Calculated properties

Mo3Se4 (R-3); r²SCAN+rVV10; formation energy from the elements: -0.59 eV per atom
Ca2PdAu (P4/mmm); r2SCAN; Im ε$_{inter}$ at ħω = 0.5 eV: 9.9; Im ε$_{inter}$ at ħω = 0.75 eV: 29; Im ε$_{inter}$ at ħω = 1 eV: 47; Im ε$_{inter}$ at ħω = 1.25 eV: 24; Im ε$_{inter}$ at ħω = 1.5 eV: 13; Im ε$_{inter}$ at ħω = 2 eV: 7.2
AuF$_3$ (auric fluoride) (R$\bar{3}$c); HSE06; maximum absolute site-projected moment within Au spheres: 0.85 Bohr magnetons
BaBAsO5 (P3121); r2SCAN; O c-axis RMS displacement at 298 K: 0.097 Å; √⟨u_⊥c²⟩ of O at 298 K: 0.121 Å
VNbO$_5$ (Pnma), electrons in the conduction band; r²SCAN + SOC; S (900 K, doping 1e+18 cm⁻³): -676 uV/K; S (900 K, doping 1e+19 cm⁻³): -478 uV/K; S (900 K, doping 1e+20 cm⁻³): -285 uV/K; S (900 K, doping 1e+21 cm⁻³): -126 uV/K
HfLu$_2$O$_5$ (C2/c); r2SCAN (remark: doubtful: two programs disagree under PBEsol); directional harmonic mean hole mass ⟨1/m$_h$*⟩⁻¹: 2.167 m₀
ordered W$_{0.25}$Mo$_{0.75}$S$_2$ (P$\bar{6}$m2); HSE06; calculated direct band gap: 1.92 eV; calculated band gap including spin-orbit coupling: 1.37 eV; calculated direct band gap with SOC: 1.65 eV
MnFeSn4 (I422); r2SCAN; elongation of the Wulff shape: 1; flatness of the Wulff polyhedron: 1.09; dominant facet family's share of the equilibrium crystal shape (ECS) area: 42 %; average surface energy γ$_{avg}$ of the Wulff particle: 0.734 J m⁻²; formation energy of a 5-nanometer particle: 0.189 eV per atom; sphericity of the equilibrium crystal shape: 0.93
CaGaO(BO3) (Ccc2); r2SCAN; position of the strongest Raman peak: 645 cm⁻¹; percentage contribution of the strongest mode to the total integrated Raman intensity: 21; scattering efficiency of the most intense Raman band: 24 ×10⁻⁹ per cm per sr; sum of the scattering efficiencies of all Raman lines: 120 ×10⁻⁹ per cm per sr; average electronic contribution to the dielectric constant: 2.71
ZnCu$_2$Y (100) (Pnma), thickness t = 6.8 Å; HSE12+SOC (remark: doubtful: it includes the strain energy of another functional's geometry); E$_{surf}$: 1.38 J m⁻²
Mo$_5$W$_6$V (Immm); r2SCAN; resistivity–mean free path product along the worst axis: 10.6 ×10⁻¹⁶ Ω m²
RbFeF$_4$ (rubidium iron tetrafluoride) (P4/mmm); r²SCAN+U; ⟨q$_{Bader}$⟩(Rb): 0.93 e; ⟨q$_{Bader}$⟩(Fe): 2.15 e; ⟨q$_{Bader}$⟩(F): -0.77 e
Rb$_6$I$_5$ (C2/m); r²SCAN+rVV10; F$_{vib}$(50 K): 7 meV atom⁻¹; F$_{vib}$(100 K): -6 meV atom⁻¹; F$_{vib}$(200 K): -49 meV atom⁻¹; F$_{vib}$(298 K): -105 meV atom⁻¹; F$_{vib}$(600 K): -319 meV atom⁻¹; F$_{vib}$(1000 K): -664 meV atom⁻¹
Sr2Pt4Si2As (I-4m2); r2SCAN; real part of the dielectric constant at a wavelength of 633 nm: -2.0; dielectric loss factor ε″ at 633 nm wavelength: 16
Cr$_2$Sc$_2$Ge$_2$C (C2/m); r2SCAN; resistivity–mean free path product along the worst axis: 61.6 ×10⁻¹⁶ Ω m²
C$_{26}$H$_{18}$N$_4$Ni (Cmc2$_1$), pressurized to 6 GPa; DD-RSH-CAM; calculated band-gap energy: 2.29 eV
PtRhNi$_2$ (I$\bar{4}$m2); r2SCAN; shear elastic modulus: 98.6 GPa; elastic modulus (E): 260 GPa; ν: 0.32; theoretical density: 13.5 g/cc; inverse volume compressibility: 236 GPa; A^U: 0.84
wurtzite gallium mononitride, +6.75% [1$\bar{1}$00]/[11$\bar{2}$0] shear strain; HSE06 (remark: without LO-TO splitting); highest phonon wavenumber at q = 0 (without LO–TO splitting): 708 cm⁻¹ [expt.: unstrained GaN (P63mc): highest zone-centre phonon = 692 cm⁻¹ (300 K, inelastic x-ray scattering)]
Ba2ZnH6 (P-3m1), +1.2% biaxial strain in the (0001) plane; PET-MAD-S 1.6+D3(BJ) (machine-learned potential); cell volume per atom: 13.3 Å³/atom
Rh2GaAl (Fm-3m); r2SCAN; Rh-4d N(E$_F$) per eV per Rh atom: 0.33; Ga-4s N(E$_F$) per eV per Ga atom: 0.010; Ga-4p N(E$_F$) per eV per Ga atom: 0.14; Al-3p N(E$_F$) per eV per Al atom: 0.13
AuPd$_4$Y$_2$Ge$_3$ (P$\bar{4}$m2); r2SCAN; ħω_p (intraband, unscreened): 4.46 eV; lowest principal unscreened plasma frequency: 3.30 eV; lowest plasmon frequency: 13.08 eV; localized surface plasmon resonance quality factor −ε$_1$/ε$_2$ at 633 nm: 0.55; fraction of incident sunlight absorbed by an opaque specimen: 36 %; visible transmittance T$_{vis}$ at a film thickness of 10 nm: 42 %
BiPd$_{12}$Hf$_3$ (P4/mmm); r2SCAN; Hf-5d N(E$_F$) per eV per Hf atom: 0.32; Pd-4d N(E$_F$) per eV per Pd atom: 0.19; Bi-6s N(E$_F$) per eV per Bi atom: 0.022; Bi-6p N(E$_F$) per eV per Bi atom: 1.65
BaCuCO$_3$F$_2$ (Pbcm); r2SCAN; upper limit of the phonon spectrum: 1571 cm⁻¹; highest longitudinal-optic mode frequency at the Brillouin zone centre: 1571 cm⁻¹; DOS-weighted average phonon frequency ω$_{av}$: 423 cm⁻¹; Debye characteristic temperature from the first moment of the phonon spectrum: 812 K; largest gap in the phonon spectrum: 295 cm⁻¹; zero-point energy (ZPE): 78.8 meV atom⁻¹
amorphous Si$_4$N$_2$O$_5$, H$_{\mathrm{O}}$ center, mean of the individual site values; HSE06 (remark: this method missed its lab check in oxides; a learned potential made the glass; HSE06 spreads holes too much in silica); vertical trap level above the valence band edge for q = 0 → +1: 0.57 eV; vertical transition level (0 → +1), depth below the conduction band minimum: 4.88 eV; vertical trap level above the valence band edge for q = 0 → -1: 5.10 eV; vertical transition level (0 → -1), depth below the conduction band minimum: 0.35 eV
ZnAl10O16 (R3m), holes; r²SCAN + SOC (remark: The holes are so heavy that they may hop rather than move in bands, which the calculation assumes); maximum PF/τ at 300 K: 9.6 ×10¹⁰ W/(m K² s); maximum PF/τ at 600 K: 9.8 ×10¹⁰ W/(m K² s); maximum PF/τ at 900 K: 12 ×10¹⁰ W/(m K² s)
CrNaKO$_4$ (P3m1); r²SCAN + SOC; r2SCAN band gap with spin-orbit coupling: 3.29 eV
Al$_3$Sr$_3$Ge$_2$SbO$_{14}$ (P321), F$_{\mathrm{O}}$ center, 2d (1/3, 2/3, z) with z = 0.82; r²SCAN with HSE06 band edges; transition level ε(-/+) measured from the VBM: 3.94 eV; transition level ε(-/+) measured down from the CBM: 1.53 eV
Sr$_7$GeTa$_{32}$O$_{88}$ (P312); r2SCAN; magnetic moment per atom: 0.00 μB/atom
SnP (tin monophosphide) (Cmcm); r2SCAN; magnetic moment per atom: 0.00 μB/atom
Ru2Ge3 (P-4c2); HSE06 + SOC; intrinsic Seebeck coefficient at 600 K: 506 uV/K; intrinsic Seebeck coefficient at 900 K: 330 uV/K
KLuP$_2$O$_7$ (potassium lutetium pyrophosphate) (P2$_1$/c), T/K = 300; r2SCAN; lattice thermal conductivity κ$_L$ of an individual 100 nm crystallite along the b axis: 0.76 W/(m K); phonon thermal conductivity in the c direction inside one 100 nm grain: 0.78 W/(m K)
Cs2SnI6 (Fm-3m); PBE (remark: without LO-TO splitting); highest phonon wavenumber at q = 0 (without LO–TO splitting): 150 cm⁻¹